Simulation summary

r2SCAN and r2SCAN+rVV10 run on C12H10Cl2HgN2O4 (space group No. 2) finished: ε(0) = 4.9
r²SCAN run on CuCsBr2 (space group No. 129) finished: lowest optical phonon frequency at Γ (imaginary shown as negative) = -46.80 1/cm
r²SCAN run on W2BiKO8 (space group No. 15), at a temperature of 600 K finished: κL along a = 1.2 W/mK, b-direction phonon thermal conductivity kph = 0.85 W/mK, lattice part of the thermal conductivity along c = 1.4 W/mK
TPSSh run on AlCaAsO (space group No. 186) finished: atomic volume = 18.7 Å³ per atom
r²SCAN run on Ga8Pt2Co3 (space group No. 65) finished: inverse volume compressibility = 141 GPa
r2SCAN+rVV10 with HSE06 band edges run on ordered InAs0.875P0.125 (space group No. 216), As-on-P antisite, at the chemical potential limit most favorable to the defect finished: defect formation energy of the 0 charge state for EF at the valence band edge = -0.05 eV
HSE run on (10-1)-oriented double perovskite TaAlCa2O6 surface, top layer a half-occupied layer of O, then a half-occupied layer of O, O, Ca2AlTa, O and 2 O, from the bulk band edges finished: surface electron affinity = 2.03 eV
r2SCANh run on beta-B3Si, Be substituting for B (site 1 of 4), substitution level 1/48 (remark: doubtful: the cell isn't fully relaxed) finished: computed width of the largest electronic gap close to EF = 0.940 eV, net μ_spin per cell = 1 μ_B, largest local magnetic moment (spin contribution) = 0.098 μ_B; vs experiment: undoped B3Si (Imma): band gap 2.0 eV (diffuse reflectance)
r2SCAN+rVV10 run on C28H29NO5 (space group No. 1) finished: 2p orbital population per N atom (occupied states) = 3.4, band center ε_2p − E_VBM of occupied N states = -5.18 eV
r²SCAN run on InSc (space group No. 63) finished: magnetic polarization J = 0.097 T, spin polarisation at the Fermi level = 25 %
HSE06 + SOC run on BaCaZr2O6 (space group Imm2), electrons finished: peak τ-scaled power factor σS²/τ at 300 K under the constraint abs(S) ≥ 100 μV K⁻¹ = 11 ×10¹⁰ W/(m K² s)
r2SCAN with HSE06 band edges run on CuSr2O2Br (space group No. 166), F substituting for O, at the chemical potential limit most favorable to the defect finished: defect formation energy of the +1 charge state for EF at the valence band edge = -0.12 eV, defect formation energy of the 0 charge state for EF at the valence band edge = 2.83 eV, defect formation energy of the -1 charge state for EF at the valence band edge = 6.09 eV, defect formation energy of the -2 charge state for EF at the valence band edge = 10.69 eV